Simulation summary

Task: estimate the PBEsol result for orthorhombic perovskite calcium zirconium oxide (remark: without LO-TO splitting).
Answer: maximum zone-center phonon frequency (no LO-TO splitting) 760 1/cm

Task: estimate the r²SCAN result for B4 magnesium sulphide (remark: without LO-TO splitting).
Answer: maximum zone-center phonon frequency (no LO-TO splitting) 340 1/cm
Experimentally, MgS (Fm-3m) has a highest zone-centre phonon of 240 cm⁻¹ (infrared spectroscopy).

Task: estimate the rev-vdW-DF2 result for a 2D form of PbFBr in P4/nmm (2 ML).
Answer: cleavage energy Ecl 0.37 J m-2

Task: estimate the PBEsol result for smithsonite (zinc carbonate) (at 2.5 GPa).
Answer: lattice parameter along the a axis 4.640 angstrom, lattice parameter c 14.73 angstrom, calculated density 4.549 g/cc, mean nearest-neighbour (NN) spacing 1.449 angstrom, minimum first-shell distance around Zn 2.089 angstrom and maximum first-shell Zn–neighbour separation r_max 2.089 angstrom
Experimentally, ZnCO3 (R-3c) at ambient pressure has a density of 4.42 g/cm³. Experimentally, ZnCO3 (smithsonite, R-3c) at ambient pressure has a = 4.653, c = 15.026 Å.